Computed values

We ran DFT (r2SCAN) on rhombohedral YbAmO4 (R-3m) and found that its wavelength (dip in reflectance) is 460 nm and its reflectance (dip in reflectance) is 14 %. We ran DFT (PBEsol) on tetragonal ScZrTaO6 (P4_2nm) (+2.4% equibiaxial strain in (001)) (remark: without LO-TO splitting) and found that its highest zone-center phonon frequency is 781 cm⁻¹. When trigonal Y2ScP3 (P-3m1) is calculated with DFT (r2SCAN), the nearest neighbours (Sc–P) is 2.71 Å and the nearest neighbours (Y–P) is 2.82 Å. When rhombohedral CaMn4O8 (R-3m) is calculated with r2SCAN+U, the field gradient Vzz (Ca) is -6.07 ×10²¹ V/m², the field gradient's asymmetry (Ca) is 0.00, the quadrupole coupling size (Ca) is 5.99 MHz and the highest NQR line (Ca) is 1.28 MHz. We ran r2SCAN+D3 on a-S0.394Se0.336As0.27 (remark: a learned potential made the glass) and found that its calculated gap without tail states is 1.802 eV. When cubic double perovskite Ba2YbTaO6 is calculated with DFT (r2SCAN), the energy above hull is 0.0 meV/atom, the cohesive energy is 6.49 eV/atom, the density is 8.12 g/cm³ and the formation energy with spin-orbit coupling is -3.393 eV/atom. Experimentally, Ba3SrSb2O9 (P-1) has a volume of 16.27 Å³/atom (298 K, diffraction). When trigonal Ba3SrSb2O9 (P-3m1) is calculated with DFT (r2SCAN), the volume is 15.3 Å³ per atom. When monoclinic MnGeTe4 (P2/m) is calculated with r2SCAN + SOC, the orbital moments (spins along b, Mn) is 0.065 μB. When tetragonal V2CrPt9 (P4/mmm) is calculated with DFT (r2SCAN), the mean Bader basin volume (V) is 9.1 Å³, the mean Bader basin volume (Cr) is 9.7 Å³ and the mean Bader basin volume (Pt) is 16.6 Å³. We ran PET-MAD-S 1.6 (machine-learned potential) on wurtzite MgTe (P6_3mc) and found that its lowest optical phonon at the zone centre (negative if imaginary) is 43.84 cm⁻¹. When hexagonal Y3RuZn3Ge2 (P-62m) is calculated with DFT (r2SCAN), the calculated band gap is 0.00 eV. When tetragonal BaPdZn2Si (I4mm) is calculated with DFT (PBEsol), the elastic constant C33 is 112.8 GPa, the elastic constant C44 is 35.84 GPa, the Poisson's ratio (Hill average) is 0.339, the longitudinal speed of sound in a polycrystal is 4.037 km/s, the transverse speed of sound in a polycrystal is 1.993 km/s and the elastic Debye temperature is 245.5 K. When TaBSe (R-3m) is calculated with optB86b-vdW, the formation energy is -0.81 eV per atom. When Sr2Cu3Ga2 (C2/m) is calculated with DFT (r2SCAN), the mean Bader charge (Sr) is 1.28 e, the mean Bader charge (Cu) is -0.51 e and the mean Bader charge (Ga) is -0.51 e. We ran DFT (r2SCAN) on Y4PtZn3 (P4/mmm) and found that its width of hyperbolic range is 0.00 eV and its mean interband ε2 from 800 to 2500 nm is 27. When Ti4Te5S (C2/m) is calculated with DFT (r2SCAN), the nearest neighbours (Ti–S) is 2.34 Å and the nearest neighbours (Ti–Te) is 2.73 Å.